BiF$_{4}$ (I4$_{1}$/amd) / r2SCAN / volume: 14.2 Å³ per atom
Mg4NF5 (C2/m) / r2SCAN / volume: 11.2 Å³ per atom
LaY2Rh (Cmcm) / r2SCAN / volume: 29.0 Å³ per atom
Ti$_{3}$N$_{7}$ (I4/mmm) / r2SCAN / volume: 11.6 Å³ per atom
monostrontium ruthenate (C2/c) / r2SCAN / volume: 13.9 Å³ per atom [lab value: SrRuO3 (Pnma): volume 12.08 Å³/atom (diffraction)]
L12 Co$_{3}$Ta (Pm$\bar{3}$m) / HSE06 / volume: 11.5 Å³ per atom [lab value: volume 12.36 Å³/atom (diffraction)]
HgPtBa$_{4}$I$_{2}$ (P2/m) / r2SCAN+rVV10 / volume: 40.9 Å³ per atom
CdPt$_{5}$Si (P4/mmm) / HISS+SOC / volume: 15.6 Å³ per atom
NbRu2Al (Fm-3m), +0.5% biaxial strain in the (001) plane / PBEsol / volume: 14.5 Å³ per atom [lab value: unstrained NbRu2Al (Fm-3m): volume 14.43 Å³/atom (diffraction)]
Bi$_{4}$Mg$_{2}$Sr$_{3}$ (C2/m) / r2SCAN+rVV10 / volume: 33.3 Å³ per atom
AlBaP$_{2}$O$_{8}$ (P$\bar{3}$m1) / PBEsol / volume: 13.4 Å³ per atom
UHf3C4 (C2/m, No. 12) / r2SCAN / volume: 13.3 Å³ per atom
Pd12Ag5Au (C2/m) / r2SCAN / volume: 15.7 Å³ per atom
Tl2BiInBr6 (R3) / r2SCAN+rVV10 / volume: 35.4 Å³ per atom
Ag$_{9}$Ca$_{2}$Sr (R$\bar{3}$m) / r2SCAN / volume: 21.7 Å³ per atom
Al$_{2}$PtRu$_{2}$Ti (Cmmm) / optB88-vdW / volume: 14.3 Å³ per atom
AgPt (P$\bar{6}$m2) / r2SCAN / volume: 16.1 Å³ per atom
Ni$_{2}$SrSi$_{2}$N (I4/mmm) / r2SCAN / volume: 14.4 Å³ per atom
dicalcium ferrite (Ima2) / r2SCAN+U / volume: 12.4 Å³ per atom [lab value: Ca2Fe2O5 (Pnma): volume 12.40 Å³/atom (diffraction)]
PdInTiTe3 (P21/m) / r2SCAN+rVV10 / volume: 25.6 Å³ per atom
calcite-type iron(III) borate / r2SCAN / volume: 8.9 Å³ per atom [lab value: volume 8.95 Å³/atom (diffraction)]
VTi$_{3}$N$_{4}$ (Cmmm) / r2SCAN / volume: 9.4 Å³ per atom
CdZn3S2Se2 (Cmm2) / r2SCAN / volume: 22.4 Å³ per atom
EuCsTe$_{3}$O$_{8}$ (P$\bar{1}$) / r2SCAN / volume: 18.1 Å³ per atom